compound & method & cell volume \\
\hline
CuH12C4N2O4 (P21/c, 46 atoms per cell, 295 K, diffraction) & experiment & 400.5 Å³, or 8.71 Å³ per atom \\
CeAl3Pd2 (P6/mmm, Z = 1, diffraction) & experiment & 108.5 Å³, or 18.08 Å³ per atom \\
MgO (rock salt, Fm-3m, Z = 4, powder XRD) & experiment & 74.09 Å³, or 9.26 Å³ per atom \\
Mg2TiO4 (spinel, Fd-3m, 56 atoms per cell, polycrystal, slowly cooled) & experiment & 601.4 Å³, or 10.74 Å³ per atom \\
LaSnPt (Pnma, Z = 4, diffraction) & experiment & 283.6 Å³, or 23.63 Å³ per atom \\
Bi3Re3O11 (KSbO3-type cubic, Pn-3, 68 atoms per cell, single crystal, single-crystal X-ray diffraction) & experiment & 821.9 Å³, or 12.09 Å³ per atom \\
Sb4H2SO10 (Pca21, Z = 4, diffraction) & experiment & 967.7 Å³, or 14.23 Å³ per atom \\
NbCoSb (half-Heusler, F-43m, 12 atoms per cell, JCPDS reference card, X-ray diffraction) & experiment & 205.1 Å³, or 17.09 Å³ per atom \\
Cd(OH)2 (hexagonal, P-3m1, 5 atoms per cell) & experiment & 49.27 Å³, or 9.85 Å³ per atom \\
HfS2 (CdI2 type, P-3m1, Z = 1) & experiment & 66.05 Å³, or 22.02 Å³ per atom \\
GdAl3B4O12 (C2, Z = 6, diffraction) & experiment & 1089 Å³, or 9.08 Å³ per atom \\
UOTe (PbFCl type, P4/nmm, Z = 2) & experiment & 120.1 Å³, or 20.02 Å³ per atom \\